BaPb2MnSe4 (Cmcm, orthorhombic) by r2SCAN+rVV10 -> cell volume per atom 29.4 Å³ per atom
Ba3Mg2Cu2Sb4 (P-3m1, trigonal) by SevenNet-l3i5+D3(BJ) (machine-learned potential) -> cell volume per atom 29.7 Å³ per atom
Ra2MgPoO6 (Fm-3m, cubic) by DFT (r2SCAN) -> cell volume per atom 14.9 Å³ per atom
Hf2CdC (R-3m) by PET-OMat-S (machine-learned potential) -> cell volume per atom 17.7 Å³ per atom
CaTi2SnO6 (Pmc21, orthorhombic) by DFT (r2SCAN) -> cell volume per atom 11.9 Å³ per atom
Zn2Cd3S2Te3 (Imm2, orthorhombic) by DFT (r2SCAN) -> cell volume per atom 28.3 Å³ per atom
SbF3 (P63), at 4 GPa by HSE06+D3 -> cell volume per atom 14.6 Å³ per atom [measured: SbF3 (Ama2) at ambient pressure: volume 16.76 Å³/atom (diffraction)]
Ba4Cu (Pm-3m, cubic) by DFT (r2SCAN) -> cell volume per atom 55.6 Å³ per atom
V14Cr (P42/mnm, tetragonal) by DFT (r2SCAN) -> cell volume per atom 13.5 Å³ per atom
Hf3FeNi2 (Cmmm, orthorhombic) by DFT (r2SCAN) -> cell volume per atom 15.8 Å³ per atom
Ti3S4Se2 (P3m1, trigonal) by r2SCAN+D3(BJ) -> cell volume per atom 20.0 Å³ per atom
ZrNbGe2Sb2 (P4mm, tetragonal) by PET-MAD-S 1.6 (machine-learned potential) -> cell volume per atom 20.2 Å³ per atom
BaCu2SiSe4 (I222, orthorhombic) by r2SCAN+rVV10 -> cell volume per atom 24.8 Å³ per atom
Sr2Co2O5 (Ima2, orthorhombic) by BLYP -> cell volume per atom 13.8 Å³ per atom [measured: volume 13.36 Å³/atom (diffraction)]
YPd2Al3 (P6/mmm, hexagonal) by DFT (r2SCAN) -> cell volume per atom 17.4 Å³ per atom
Mg3NiO4 (Pm-3m), +1.5% uniaxial strain along [110] by DFT-PBEsol -> cell volume per atom 9.2 Å³ per atom